First-principles data

HgZn2F6 (P-31m, no. 162)
functional: r²SCAN, with polar phonons by Feynman's polaron
electron large-polaron effective mass: 0.917 mₑ

BaMgSbF (P4/nmm, no. 129)
functional: r²SCAN+rVV10
calculated density: 4.90 g/cm^3
energy above the convex hull of competing phases: -33 meV/atom
cohesive energy: 4.15 eV/atom

CoGa2Ge (P42/mnm, no. 136)
functional: r2SCAN
calculated density: 7.24 g/cm^3
cohesive energy: 3.56 eV/atom
density of states at the Fermi level: 0.53 per eV per atom

Zn2PtO4 (Imma, no. 74)
functional: r2SCAN
atomic volume: 11.2 Å^3/atom

CrB-type tungsten monoboride
functional: PBEsol
bulk resistivity at room temperature: 13.3 uOhm cm
experiment: resistivity = 86 μΩ cm (β)

Ba2GePoO6 (Fm-3m, no. 225)
functional: a calculation of effective masses (r²SCAN on HSE06's structure, without spin-orbit coupling)
hole effective mass in the lightest direction: 0.82 mₑ
hole effective mass in the heaviest direction: 0.82 mₑ
vertical energy spacing from the valence band edge to the next band below: 0.98 eV
closest approach in energy of the next band to the lowest conduction band in the vicinity of the CBM: 2.77 eV
minimum VB1–VB2 splitting over states near the VBM: 0.88 eV

cubic strontium dichloride, ε_[111] = -3%, uniaxial
functional: PBEsol
frequency of the lowest Γ-point optical mode (negative values denote imaginary frequencies): 137.7 cm-1
κl,avg (300 K): 2.712 W/(m·K)
in-plane (⊥ c) lattice thermal conductivity at 300 K: 2.600 W/(m·K)
c-axis phonon thermal conductivity κph at T = 300 K: 2.936 W/(m·K)
direction-averaged lattice contribution to the thermal conductivity at 300 K with every element isotopically pure: 2.730 W/(m·K)
experiment: unstrained SrCl2 (Fm-3m): thermal conductivity = 2.3 W/(m K) (300 K), thermal conductivity = 2.11 W/(m K) (ceramic, 300 K, hot-pressed, impure, corrected for 3 vol% TiO2 opacifier)

La2PI2 (P-3m1, no. 164)
functional: PBEsol with the coupling to phonons
Sommerfeld coefficient: 4.94 mJ/(mol K²)

BaMg4Si3 (P4/mmm)
functional: r2SCAN
heat of formation: -0.34 eV/atom

Cu2Mn3F10 (P-1)
functional: r²SCAN+U
heat of formation: -2.49 eV/atom

Zr3CoZn2 (P4/mmm), no spin
functional: r2SCAN
atomic volume: 17.5 Å^3/atom

Mg4V5O9 (C2/m, no. 12)
functional: r²SCAN+U
total magnetic moment per atom: 0.00 μ_B/atom

α-lithium nitridoborate
functional: r²SCAN, of the electrons alone
birefringence Δn: 0.060
refractive index: 1.911

LaAu2In2 (I4/mmm, no. 139)
functional: r2SCAN
energy above the convex hull of competing phases: -9 meV/atom
density of states at the Fermi level: 0.49 per eV per atom

caesium hafnium iodide (Cs2HfI6) (Fm-3m, no. 225), carriers: both
functional: a calculation of masses (PBEsol's bands fitted to HSE06's, with spin-orbit coupling)
smallest HSE06-calculated vertical energy difference between the electron band and the next band near the CB edge: 0.00 eV
average hole effective mass (HSE06): 1.13 mₑ
HSE06 hole effective mass along the lightest direction: 1.13 mₑ
maximum effective mass of holes over all directions with the HSE06 hybrid functional: 1.13 mₑ
valence-band DOS effective mass md* from HSE06: 1.90 mₑ
assured m*_DOS,h (HSE06): 1.90 mₑ

Th5Sb4 (P63/mcm, no. 193)
functional: r²SCAN+rVV10
calculated density: 10.46 g/cm^3
energy above the convex hull of competing phases: -11 meV/atom
cohesive energy: 5.75 eV/atom
density of states at the Fermi level: 0.77 per eV per atom